{"formula": "hcp titanium (Ti)", "xc": "PET-OMAD-S (machine-learned potential)", "lowest ω_opt(Γ) (< 0 if imaginary) [1/cm]": 135.8, "mean linear expansion coefficient α at room temperature [ppm/°C]": 3.939, "thermodynamic Grüneisen parameter γth at room temperature": 0.555, "constant-pressure heat capacity (Cp) at room temperature [J/(mol K)]": 23.33, "entropy at 298.15 K [J/(mol K)]": 30.18, "measured": "linear thermal expansion coefficient = 8.4 10⁻⁶/K (hcp, 298 K), Grüneisen parameter = 1.2, heat capacity = 25 J/(mol K) (at STP), standard entropy = 30.6 J/(mol K) (298 K)"}
{"formula": "ε-titanium(II) hydride (TiH2)", "case": "under 12 GPa pressure", "xc": "DFT (PBEsol)", "lowest ω_opt(Γ) (< 0 if imaginary) [1/cm]": 1256, "mean linear expansion coefficient α at room temperature [ppm/°C]": 3.913, "thermodynamic Grüneisen parameter γth at room temperature": 1.027, "constant-pressure heat capacity (Cp) at room temperature [J/(mol K)]": 25.968, "entropy at 298.15 K [J/(mol K)]": 25.029, "measured": "TiH2 (Fm-3m) at ambient pressure: linear thermal expansion coefficient = 12.53 10⁻⁶/K (powder, 303 to 673 K, in-situ EXAFS); TiH2 (I4/mmm) at ambient pressure: heat capacity = 30.12 J/(mol K) (295 K, quoted literature value), standard entropy = 29.7 J/(mol K) (298.15 K)"}
{"formula": "AgTe3I", "sg": "Pmna", "xc": "self-consistent phonons (a learned potential corrected by r²SCAN+rVV10, on DFT's structure as the potential relaxed it when warm)", "temperature above which the structure is dynamically stable by SCPH with a machine-learning potential corrected to r2SCAN [K]": 0.0, "lowest static phonon frequency among unit-cell-doubling modes at room temperature from SCPH using an r²SCAN-corrected interatomic potential [1/cm]": 12, "static frequency of the lowest-lying zone-centre optic mode at room temperature by SCPH with an interatomic potential corrected to the r2SCAN level [1/cm]": 19, "static ω_min in the supercell (SCPH, r2SCAN-corrected ML potential, T = 300 K) [1/cm]": 12, "vibrational entropy at room temperature from SCPH with an r2SCAN-corrected machine-learning potential [J/(mol K)]": 257.5, "SCPH lattice vibrational free energy at room temperature (r2SCAN-corrected machine-learned force field) [meV per atom]": -81.1}
{"formula": "Heusler Ni2MnGe", "sg": "Fm-3m", "xc": "a learned potential, harmonic, on a structure that the potential relaxed and DFT didn't", "upper-to-lower edge frequency ratio of the lowest phonon band gap (machine-learning potential, 1 if no gap)": 1.11, "EZP (ML potential) [meV per atom]": 31.3, "MLIP vibrational entropy S_vib at 298 K [J/(mol K)]": 133.6}
{"formula": "hexagonal Be (beryllium)", "sg": "P63/mmc", "case": "under 6 GPa pressure", "xc": "PET-OMAD-S (machine-learned potential)", "lowest ω_opt(Γ) (< 0 if imaginary) [1/cm]": 478.8, "mean linear expansion coefficient α at room temperature [ppm/°C]": 8.034, "CTE perpendicular to c at room temperature [ppm/°C]": 8.085, "c-axis coefficient of thermal expansion (CTE) at room temperature [ppm/°C]": 7.933, "thermodynamic Grüneisen parameter γth at room temperature": 1.027, "constant-pressure heat capacity (Cp) at room temperature [J/(mol K)]": 15.02, "measured": "Be (P63/mmc) at ambient pressure: Grüneisen parameter = 1.2 (295 K, experimental ambient value of the thermodynamic parameter), heat capacity = 16.9 J/(mol K) (298 K); Be (hcp, P63/mmc) at ambient pressure: linear thermal expansion coefficient = 11.1 10⁻⁶/K (along c, 323 K, X-ray diffraction); Be (hexagonal, P63/mmc) at ambient pressure: linear thermal expansion coefficient = 12 10⁻⁶/K; Be (α, hcp, P63/mmc) at ambient pressure: linear thermal expansion coefficient = 12 10⁻⁶/K (in the basal plane, 293 K)"}
{"formula": "monoclinic GePbS3", "sg": "Cc", "xc": "a learned potential, harmonic, on a structure that the potential relaxed and DFT didn't", "upper-to-lower edge frequency ratio of the lowest phonon band gap (machine-learning potential, 1 if no gap)": 1.17, "EZP (ML potential) [meV per atom]": 37.5, "MLIP vibrational entropy S_vib at 298 K [J/(mol K)]": 174.0}
{"formula": "cubic H3Ti3Tl", "sg": "Pm-3n", "case": "double counting: fixed, kelvin: 600", "xc": "PBEsol+DMFT at 600 K with a fixed double counting", "magnetic-ion contribution to the states at the poorer edge of the DMFT gap (0 if there is no gap or a wide band sets it) [%]": 0.0, "electronic heat capacity coefficient by DMFT [mJ/(mol K²)]": 19.6}
{"formula": "cubic Fe3ReTi4", "sg": "Im-3m", "xc": "DFT (PBEsol)", "mean linear expansion coefficient α at room temperature [ppm/°C]": 7.096, "thermodynamic Grüneisen parameter γth at room temperature": 1.587, "constant-pressure heat capacity (Cp) at room temperature [J/(mol K)]": 184.24, "entropy at 298.15 K [J/(mol K)]": 204.88}
{"formula": "tetragonal BaO5Sr4", "sg": "I4/mmm", "xc": "a learned potential, harmonic, at constant volume, on a structure that the potential relaxed and DFT didn't", "lattice specific heat Cv at 298 K (harmonic phonons, ML potential) [J/(mol K)]": 225}
{"formula": "NaCl-type strontium monotelluride (SrTe)", "xc": "PET-OMAD-S (machine-learned potential)", "mean linear expansion coefficient α at room temperature [ppm/°C]": 14.23, "thermodynamic Grüneisen parameter γth at room temperature": 1.249, "constant-pressure heat capacity (Cp) at room temperature [J/(mol K)]": 49.72, "entropy at 298.15 K [J/(mol K)]": 92.26}
{"formula": "trigonal CsNa5S3", "sg": "P-3m1", "xc": "a learned potential, harmonic, on a structure that the potential relaxed and DFT didn't", "upper-to-lower edge frequency ratio of the lowest phonon band gap (machine-learning potential, 1 if no gap)": 1, "EZP (ML potential) [meV per atom]": 29.8, "MLIP vibrational entropy S_vib at 298 K [J/(mol K)]": 309.6}
{"formula": "tetragonal Cs2FH", "sg": "P4/mmm", "xc": "DFT (LDA)", "mean linear expansion coefficient α at room temperature [ppm/°C]": 29.07, "thermodynamic Grüneisen parameter γth at room temperature": 1.365, "constant-pressure heat capacity (Cp) at room temperature [J/(mol K)]": 88.32, "entropy at 298.15 K [J/(mol K)]": 160.32}